Computed values

Within r2SCAN+rVV10, Rb4Ag3Cl10 (space group I4/mmm) is found to have a volume of 27.1 Å³ per atom.
Within WC, Ga2ZnHf (space group C2/m, no. 12) is found to have a calculated band gap of 0.00 eV.
Within r2SCAN+U, the (110) facet of LaNiO4 (space group P-1, no. 2) (O-terminated, with O and LaNi beneath, from the bulk band edges) is found to have a surface electron affinity of 4.30 eV.
Within DFT-r2SCAN, ordered BeSn0.5Ge0.5As2 (space group I-4, no. 82) is found to have a mean Bader basin volume (Be) of 2.7 Å³, a mean Bader basin volume (Sn) of 23.4 Å³, a mean Bader basin volume (Ge) of 19.0 Å³ and a mean Bader basin volume (As) of 30.1 Å³.
RhPtZn6 (space group Pmm2) was studied in DFT-r2SCAN, where its interband ε2 (0.5 eV) equals 70, its interband ε2 (0.75 eV) equals 38, its interband ε2 (1 eV) equals 28, its interband ε2 (1.25 eV) equals 24, its interband ε2 (1.5 eV) equals 23 and its interband ε2 (2 eV) equals 15.
NbHf4N5 (space group I4/m, no. 87) was studied in DFT-r2SCAN, where its share of the positive part of the expansion at 300 K that modes with a negative Grüneisen parameter cancel, by r2SCAN equals 0.00 % and its mean linear thermal expansion at 300 K in the full quasi-harmonic approximation by r2SCAN equals 7.1 10⁻⁶/K.
The (111) facet of Ag2S (silver sulfide) (space group P212121, no. 19) was studied in DFT-r2SCAN (remark: on the AgS side of (111), nearest to Ag and S), where its barrier to splitting adsorbed H2 in r2SCAN equals 0.93 eV, its barrier to splitting gaseous H2 in r2SCAN equals 0.86 eV, its energy of H2's fragments side by side in r2SCAN equals 0.40 eV and its transition-state energy for splitting H2 in r2SCAN equals 0.86 eV.
Within r2SCAN+rVV10, CaZrSb (space group I4/mmm) is found to have a mean interband ε2 from 800 to 2500 nm of 14.
Ru4MnHf5 (space group P4/mmm, no. 123) was studied in DFT-r2SCAN, where its mean Bader basin volume (Hf) equals 13.1 Å³, its mean Bader basin volume (Mn) equals 17.0 Å³ and its mean Bader basin volume (Ru) equals 20.8 Å³.
Rh2RuY3 (space group P4/mmm, no. 123) was studied in DFT-r2SCAN, where its unscreened plasma energy of free electrons equals 5.02 eV, its least unscreened plasma energy over polarisations equals 4.94 eV, its lowest plasmon equals 11.40 eV, its plasmonic quality −ε1/ε2 at 633 nm equals 0.30, its sunlight absorbed by an opaque piece equals 41 % and its daylight through a 10 nm film equals 40 %.
Within GFN1-xTB (tight binding), Ga5NP4 (space group I-4, no. 82) is found to have a lowest optical phonon at the zone centre (negative if imaginary) of 100.2 cm⁻¹.
Within DFT-r2SCAN, Ga2Ag5Sr2 (space group P4/mmm, no. 123) is found to have a field gradient Vzz (Ga) of 3.87 ×10²¹ V/m², a field gradient's asymmetry (Ga) of 0.00, a quadrupole coupling size (Ga) of 16.0 MHz and a highest NQR line (Ga) of 8.01 MHz.
Within DFT-r2SCAN, AuRhNi14 (space group Amm2, no. 38) is found to have a states at the Fermi level of 0.95 per eV per atom.
Within r2SCAN with spin–orbit coupling, SnF3 (space group Fm-3m) is found to have a r2SCAN gap with the coupling of 3.36 eV.
Within r2SCANh, Cu2MgSiSe2S2 (space group C2) is found to have a magnetic moment of 0.00 μB per atom.
Within PBEsol+SOC, W2FeMnP4 (space group P-3m1, no. 164) (1 + 1 superlattice) is found to have a magnetic moment of 0.20 μB per atom.
Experiment gives C12H14BiBr5N2 (P21) a volume of 14.14 Å³/atom (293 K, diffraction). Within r2SCAN+rVV10, C12H14BiBr5N2 (space group P21, no. 4) is found to have a volume of 13.9 Å³ per atom.
Within r2SCAN+U, PuUO4 (space group R-3m, no. 166) is found to have an electron mass (in the ab plane) of 5.3 m_e and an electron mass (along c) of 10 m_e.
Within DFT-r2SCAN, CuBiO3 (space group Pnma, no. 62) is found to have a hole mass (along b) of 2.9 m_e, a hole mass (along c) of 3.1 m_e and a hole mass (along a) of 3.4 m_e.
Valence-band holes in CuY3GeS7 (space group P63, no. 173) was studied in r2SCAN with spin–orbit coupling, where its Seebeck coefficient at 900 K (doping 1e+18 per cm³) equals 712 μV/K, its Seebeck coefficient at 900 K (doping 1e+19 per cm³) equals 514 μV/K, its Seebeck coefficient at 900 K (doping 1e+20 per cm³) equals 316 μV/K and its Seebeck coefficient at 900 K (doping 1e+21 per cm³) equals 126 μV/K.
Ga2AuIrSr (space group P4/nmm, no. 129) was studied in DFT-r2SCAN, where its states at Fermi level with spin-orbit coupling equals 0.47 per eV per atom.
Within DFT-r2SCAN, IrLa2CaO6 (space group P21/m, no. 11) is found to have a formation energy of -2.75 eV per atom.
LiV3O8 (space group P21/m) was studied in DFT-HSE06, where its calculated least direct gap equals 3.33 eV.
Within PET-OMat-S (machine-learned potential), NiCo5 (space group P2/m) is found to have a volume of 10.8 Å³ per atom.
Within DFT-r2SCAN, an aluminum–nitrogen divacancy in wurtzite aluminum nitride (space group P63mc, no. 186) (remark: at or just beyond a band edge in HSE06) is found to have a transition level above valence band (-2/-3) of 5.28 eV.
P-3m1 SrMg2As2(0001) on R-3c LaAlO3(01-12) was studied in r2SCAN+rVV10, where its shortest distance across equals 1.91 Å.
Sr2NCl (strontium nitride chloride) (space group R-3m, no. 166) was studied in DFT-r2SCAN, where its energy above hull equals 0.0 meV/atom, its cohesive energy equals 4.10 eV/atom and its density equals 4.05 g/cm³.
Within HSE06 with spin–orbit coupling, conduction-band electrons in alpha-lithium oxide is found to have a Seebeck coefficient at 900 K (doping 1e+18 per cm³) of -648 μV/K, a Seebeck coefficient at 900 K (doping 1e+19 per cm³) of -450 μV/K, a Seebeck coefficient at 900 K (doping 1e+20 per cm³) of -256 μV/K and a Seebeck coefficient at 900 K (doping 1e+21 per cm³) of -96 μV/K.
VPtO4 (space group I41md, no. 109) was studied in r2SCAN with spin–orbit coupling, where its orbital moments (spins along [0 −0.55 1], V) equals -0.036 μB and its orbital moments (spins along [0 1 0.59], V) equals -0.033 μB.
Within PBEsol+SOC, BiTe (bismuth monotelluride) (space group Fm-3m, no. 225) (+1.5% biaxial strain in the (001) plane, other dimensions held) is found to have a calculated band gap of 0.00 eV.
Within DFT-r2SCAN, InCoMg2 (space group Cmcm, no. 63) is found to have a site moments (Mg) of -0.03 μB and a site moments (Co) of 1.59 μB.
In experiments on CdS (F-43m), the band gap is 2.5 eV (cubic, 298 K) and the band gap is 2.42 eV (sphalerite, 298 K). zinc-blende cadmium sulfide (space group F-43m, no. 216) was studied in DFT-HSE06, where its calculated least direct gap equals 2.11 eV and its calculated band gap with spin-orbit coupling equals 2.09 eV.